Computed values

TiNi8 (I4/mmm) was studied in PBEsol+DMFT, where its electronic specific heat coefficient equals 65.367 mJ/(mol K²).

PbAg2S2 (P-3m1) was studied in GGA-PBEsol, where its softest optical mode frequency at q = 0 (negative if unstable) equals 51.07 cm⁻¹, its linear CTE α_avg (300 K) equals 21.12 ppm/K, its basal-plane linear expansion coefficient α⊥ at 300 K equals 22.72 ppm/K, its CTE ∥ c at 300 K equals 17.91 ppm/K, its Grüneisen constant γ at 300 K equals 2.385 and its Cp (300 K) equals 125.85 J/(mol K).

Within r²SCAN, AgIn2Ga (P4/mmm) is found to have a hull distance of 105 meV atom⁻¹, an E_coh per atom of 2.57 eV/atom, a total DOS at the Fermi energy of 0.34 per eV per atom, an unrenormalized Sommerfeld coefficient γ0 of 3.24 mJ/(mol K²) and a density of 7.98 g/cc.

Mn3Si (Fm-3m) was studied in r²SCAN, where its Cv (T = 50 K) equals 10.0 J/(mol K), its Cv (T = 100 K) equals 41.2 J/(mol K), its Cv (T = 200 K) equals 76.4 J/(mol K), its Cv (T = 298 K) equals 88.0 J/(mol K), its Cv (T = 600 K) equals 96.8 J/(mol K) and its Cv (T = 1000 K) equals 98.8 J/(mol K). In the lab, Mn3Si (Fm-3m) shows a heat capacity of 99.94 J/(mol K) (293 K).

Within PBEsol+DMFT, AgRu (R-3m) is found to have an electronic specific heat coefficient of 8.514 mJ/(mol K²).

YZrGe (I4/mmm) was studied in r²SCAN, where its hull distance equals 27 meV atom⁻¹, its E_coh per atom equals 5.35 eV/atom, its total DOS at the Fermi energy equals 0.87 per eV per atom, its unrenormalized Sommerfeld coefficient γ0 equals 6.15 mJ/(mol K²) and its density equals 6.09 g/cc.

Within r²SCAN, CaY2Pd (Cmcm) is found to have a hull distance of 67 meV atom⁻¹, an E_coh per atom of 4.01 eV/atom, a total DOS at the Fermi energy of 0.87 per eV per atom, an unrenormalized Sommerfeld coefficient γ0 of 8.20 mJ/(mol K²) and a density of 4.62 g/cc.

Within r²SCAN, NbAlB4 (Immm) is found to have a hull distance of 33 meV atom⁻¹, an E_coh per atom of 6.20 eV/atom, a total DOS at the Fermi energy of 0.17 per eV per atom, an unrenormalized Sommerfeld coefficient γ0 of 2.46 mJ/(mol K²) and a density of 5.06 g/cc.

Y5HfN5 (C2/m) (element: N) was studied in a learned potential, harmonic, on a structure that the potential relaxed and DFT didn't, where its MLIP ratio of the top to the bottom of the first phonon gap (1 if gapless) equals 1.1, its zero-point vibrational energy (ZPVE) from a machine-learning interatomic potential equals 54.1 meV atom⁻¹, its S_vib (298 K, MLIP) equals 243 J/(mol K), its N phonon band center (MLIP) equals 425 cm⁻¹ and its rms displacement of N along one axis at 298 K from a machine-learned potential equals 0.068 Å.

CoIn (Pm-3m) (constrained to the RhIn lattice) was studied in PBEsol+DMFT, where its electronic specific heat coefficient equals 12.474 mJ/(mol K²).

Within r²SCAN, HfTiO4 (P21212) is found to have a Cv (T = 50 K) of 14.4 J/(mol K), a Cv (T = 100 K) of 41.4 J/(mol K), a Cv (T = 200 K) of 87.6 J/(mol K), a Cv (T = 298 K) of 112.8 J/(mol K), a Cv (T = 600 K) of 138.0 J/(mol K) and a Cv (T = 1000 K) of 145.2 J/(mol K).

Ti2Co (Cmcm) was studied in r²SCAN, where its hull distance equals 82 meV atom⁻¹, its E_coh per atom equals 4.89 eV/atom, its total DOS at the Fermi energy equals 0.85 per eV per atom, its unrenormalized Sommerfeld coefficient γ0 equals 6.03 mJ/(mol K²) and its density equals 5.94 g/cc. Experimentally, Ti2Co (Fd-3m) has a Sommerfeld coefficient of 5.85 mJ/(mol K²) (by heat capacity, on a single crystal).

Within r2SCAN+U, monoclinic Li2Co(SO4)2 is found to have a Cv (T = 50 K) of 30 J/(mol K), a Cv (T = 100 K) of 84 J/(mol K), a Cv (T = 200 K) of 161 J/(mol K), a Cv (T = 298 K) of 209 J/(mol K), a Cv (T = 600 K) of 278 J/(mol K) and a Cv (T = 1000 K) of 306 J/(mol K).

BaInReO6 (P-6c2) (temperature: 300) was studied in PET-OMAD, anharmonic (SCPH), at 300 K, on a structure that the potential relaxed and DFT didn't, where its SCPH atomic volume at 300 K using a machine learning interatomic potential equals 15.93 A^3/atom and its S_vib (300 K, SCPH, MLIP) equals 217.8 J/(mol K).

Within GGA-PBEsol, sylvanite (AuAgTe4) is found to have a softest optical mode frequency at q = 0 (negative if unstable) of 47.22 cm⁻¹, a linear CTE α_avg (300 K) of 12.14 ppm/K, a Grüneisen constant γ at 300 K of 0.888, a Cp (300 K) of 147.90 J/(mol K) and an entropy at 298.15 K of 281.52 J/(mol K).

Within PBEsol+DMFT, Ti6GaC (R-3) is found to have an electronic specific heat coefficient of 26.200 mJ/(mol K²).

Within PBEsol+DMFT, the PdPt2NiGe2(11-20) surface (P3m1) (6.0 Å thick) is found to have an electronic specific heat coefficient of 11.094 mJ/(mol K²).

Within r2SCAN+rVV10, amorphous Zn64Sn31Ga5 oxide (remark: a learned potential made the glass) is found to have a vibrational entropy (300 K) of 2.62 k_B per atom and a phonon zero-point energy of 62.4 meV atom⁻¹.

Within r²SCAN, Ca2Au5Si3 (Cmc21) is found to have a hull distance of 77 meV atom⁻¹, an E_coh per atom of 3.99 eV/atom, a total DOS at the Fermi energy of 0.33 per eV per atom, an unrenormalized Sommerfeld coefficient γ0 of 7.8 mJ/(mol K²), a density of 9.97 g/cc and an E_form (SOC) of -0.479 eV/atom.

Within r2SCAN+rVV10, Si0.8Zr0.2O2 glass (remark: a learned potential made the glass; the cells have voids) is found to have a vibrational entropy (300 K) of 1.88 k_B per atom and a phonon zero-point energy of 97.0 meV atom⁻¹.

AuHg2InTe4 (I-42m) was studied in r²SCAN, where its softest optical mode frequency at q = 0 (negative if unstable) equals 17.34 cm⁻¹, its linear CTE α_avg (300 K) equals 6.904 ppm/K, its Grüneisen constant γ at 300 K equals 0.772, its Cp (300 K) equals 196.56 J/(mol K) and its entropy at 298.15 K equals 418.00 J/(mol K).

ScNb2B4 (Immm) was studied in PBEsol+DMFT, where its electronic specific heat coefficient equals 4.102 mJ/(mol K²).

La6Co3In (P21/m) was studied in r²SCAN, where its hull distance equals 151 meV atom⁻¹, its E_coh per atom equals 4.07 eV/atom, its total DOS at the Fermi energy equals 0.73 per eV per atom, its unrenormalized Sommerfeld coefficient γ0 equals 17.3 mJ/(mol K²) and its density equals 6.54 g/cc.

Nb2Rh5Ga (Pbam) was studied in r²SCAN, where its hull distance equals 0.0 meV atom⁻¹, its E_coh per atom equals 6.01 eV/atom, its total DOS at the Fermi energy equals 0.18 per eV per atom, its unrenormalized Sommerfeld coefficient γ0 equals 3.44 mJ/(mol K²) and its density equals 10.96 g/cc.